YbH2 (P63/mmc) was studied in r²SCAN, where its 450 nm reflectance equals 26 %, its 550 nm reflectance equals 38 %, its 633 nm reflectance equals 34 % and its 650 nm reflectance equals 34 %. Ni8SbSi2 (C2/m, no. 12) was studied in r²SCAN, where its interband ε_2 at 3 eV equals 10 and its interband ε_2 at 5 eV equals 9.5. Within GGA-PBEsol, F3KPb (Pm-3m, no. 221) is found to have an effective mass of electrons of 0.77 m0. Au4CaSb2 (R-3m, no. 166) was studied in GGA-PBEsol, where its cell volume per atom equals 21.5 Å³/atom. Within r2SCAN+D3(BJ), CdCl6Mg2 (C2/m, no. 12) is found to have a formation energy per atom of -1.92 eV per atom. GdYS3 (Pnma) was studied in r²SCAN, where its V_zz(Gd) equals -9.59 ×10²¹ V/m², its asymmetry parameter of the electric field gradient at Gd equals 0.26, its modulus of the gadolinium nuclear quadrupole coupling e²Qq/h equals 295 MHz, its max. NQR freq. (Gd) equals 149 MHz, its V_zz(Y) equals -3.58 ×10²¹ V/m² and its asymmetry parameter of the electric field gradient at Y equals 0.61. Ca2Si3Zn(111) (Fmmm, no. 69) (2 Si termination above 2 Ca) was studied in r²SCAN, where its isotropic part of the surface stress tensor (positive for tension) equals 0.9 N/m. Cs3H4Rb (I4/mmm, no. 139) was studied in r2SCAN+rVV10, where its formation energy relative to the convex hull equals 11 meV per atom, its cohesive energy of the solid equals 1.85 eV per atom and its density ρ equals 3.37 g cm⁻³. Cu4WO5 (Cmc21) was studied in r²SCAN, where its density ρ equals 6.58 g cm⁻³, its energy above the convex hull of competing phases equals 34 meV per atom and its cohesive energy of the solid equals 4.97 eV per atom. BaGa3Mg (I-4m2, no. 119) was studied in r²SCAN, where its mean Bader atomic volume of barium equals 27.2 Å^3, its mean Bader atomic volume of magnesium equals 8.1 Å^3 and its mean Bader atomic volume of gallium equals 27.7 Å^3. Cu5S4Y (P-31m, no. 162) was studied in r2SCAN+rVV10, where its density ρ equals 5.35 g cm⁻³, its energy above the convex hull of competing phases equals 31 meV per atom and its cohesive energy of the solid equals 4.48 eV per atom. Within r²SCAN, Sr5Pb3 (I4/mcm) is found to have a second-order elastic constant C11 of 54.2 GPa, a second-order elastic constant C12 of 16.1 GPa, a second-order elastic constant C13 of 16.7 GPa, a second-order elastic constant C33 of 35.7 GPa, a second-order elastic constant C44 of 18.4 GPa and a second-order elastic constant C66 of 28.1 GPa. C at an interstitial site in a-AlO (atomic ratio Al:O = 40:60) (mean over sites) was studied in HSE (remark: this method missed its lab check; a learned potential made the glass; only 3 of 6 sites gave a value), where its ε_vert(+1→0) − E_VBM equals 5.24 eV and its unrelaxed charge transition level, energy below E_CBM, +1 → 0 in the +1 geometry equals 0.17 eV. Within r2SCAN+rVV10, Rb2K5O2Br3 (I4/mmm) is found to have an effective mass of electrons of 0.42 m0. CFe2MnTa (P4/mmm, no. 123) was studied in r2SCAN+SOC, where its orbital moment per Fe atom (M ∥ c) equals 0.032 μ_B, its Ta orbital moment for magnetization along the a axis equals -0.009 μ_B and its Fe orbital moment for magnetization along the a axis equals 0.055 μ_B. Within SCAN, C15 Cr2Nb (Fd-3m, no. 227) (at 4.5 GPa) is found to have a calculated energy gap of 0.00 eV. Within r2SCAN+rVV10, an Ir(111) [Fm-3m]/InN(0001)A [P6_3mc] stack (remark: this method failed a lab check: work of separation) is found to have an interfacial work of separation of 3.35 J/m². Within r2SCAN+rVV10, ISbSr2 (R-3m, no. 166) is found to have a Sb 5s orbital occupancy per atom of 1.8, a Sb 5s-band center vs. VBM (occupied states) of -7.67 eV, a Sb 5p orbital occupancy per atom of 5.0, a Sb 5p-band center vs. VBM (occupied states) of -0.73 eV, an I 5p orbital occupancy per atom of 5.7 and an I 5p-band center vs. VBM (occupied states) of -4.01 eV. Within r²SCAN, a neutral Si vacancy in YFe4Si2 (Pnnm) (Si-rich) is found to have an unrelaxed defect formation energy of 3.36 eV and a change in total magnetization of 0.9 μ_B. Within r2SCAN+rVV10, Bi2Te3 (Pnma) is found to have a calculated V(∂E_g^dir/∂V) of 2.54 eV and a modulus of hydrostatic compression of 21.4 GPa. In the lab, Bi2Te3 (alpha, rhombohedral tetradymite, R-3m) shows a bulk modulus of 32.5 GPa. Electrons in the conduction band of θ-NTa was studied in r2SCAN+SOC (remark: The undoped crystal's own electrons and holes change the coefficient by 10 μV/K or more up to 10²⁰ per cm³ at 300 K, up to 10²⁰ at 600 K and up to 10²¹ at 900 K, and the second set's often at heavier doping and lower temperature too. Those values, of which some even have their sign reversed, hang on the overlap, and on giving electrons and holes the same relaxation time. r2SCAN can close a real gap. HSE06 gives these bands no gap), where its Seebeck coefficient at 900 K and a carrier concentration of 1e+18 cm⁻³ equals 51 μV/K, its Seebeck coefficient at 900 K and a carrier concentration of 1e+19 cm⁻³ equals 47 μV/K, its Seebeck coefficient at 900 K and a carrier concentration of 1e+20 cm⁻³ equals 5 μV/K and its Seebeck coefficient at 900 K and a carrier concentration of 1e+21 cm⁻³ equals -92 μV/K. Within r2SCAN+rVV10, Rb2ScHfO3N (Pmm2) is found to have a density ρ of 6.36 g cm⁻³, an energy above the convex hull of competing phases of 65 meV per atom and a cohesive energy of the solid of 5.80 eV per atom. Within r²SCAN, V6InSb (Pm-3) is found to have a formation energy per atom of -0.12 eV per atom. BaCd2F8Sr (I-4, no. 82) was studied in r²SCAN, where its formation energy per atom equals -3.31 eV per atom. F9Ge3Mo (Cc, no. 9) was studied in r2SCAN+U, where its Curie temperature equals 0.50 K, its magnetic transition temperature (MFA) equals 0.71 K, its Curie-Weiss temperature θ_CW equals 0.71 K, its bandwidth of spin-wave excitations equals 0.24 meV, its spin-wave stiffness constant D equals 0.73 meV Å² and its A_exch equals 0.00 pJ/m. PbSi5 (Fmm2, no. 42) (-1% uniaxial strain along [100]) was studied in r²SCAN, where its cell volume per atom equals 24.0 Å³/atom. Within r²SCAN, O12Pu3Rb4Sr (Im-3m, no. 229) is found to have a second-order elastic constant C11 of 201 GPa, a second-order elastic constant C12 of 44.9 GPa and a second-order elastic constant C44 of 41.2 GPa. Within HISS+SOC, HgSnTe4Tl2(100) (I-42m, no. 121) (16.8 Å film) is found to have a surface ionization energy of 5.70 eV. Interstitial Sn diffusion in C (Fd-3m, no. 227) (diamond-cubic, charge state +2) was studied in HSE (remark: r2SCAN's barrier changed by -0.55 eV from the smaller supercell to the larger, so it may not be converged in the cell's size; In r2SCAN a form with the displaced host atom further from the guest, or the host further rearranged, lies up to 0.5 eV below the lowest compact form), where its migration barrier in all three dimensions equals 4.29 eV. F6KPbRb (P-31c, no. 163) was studied in r²SCAN, where its Rb 4p orbital occupancy per atom equals 6.0, its Rb 4p-band center vs. VBM (occupied states) equals -6.14 eV, its K 3p orbital occupancy per atom equals 6.0, its K 3p-band center vs. VBM (occupied states) equals -8.90 eV, its Pb 6s orbital occupancy per atom equals 0.8 and its Pb 6s-band center vs. VBM (occupied states) equals -5.22 eV. Within HSE, Sc4Ti2N (I4/mmm) is found to have a magnetic moment per atom of 0.94 μB/atom. BiCl6MnTl (P-31c, no. 163) was studied in r2SCAN+U+rVV10, where its in-plane electron effective mass m*_ab equals 1.3 m0 and its electron effective mass along [001] equals 1.8 m0.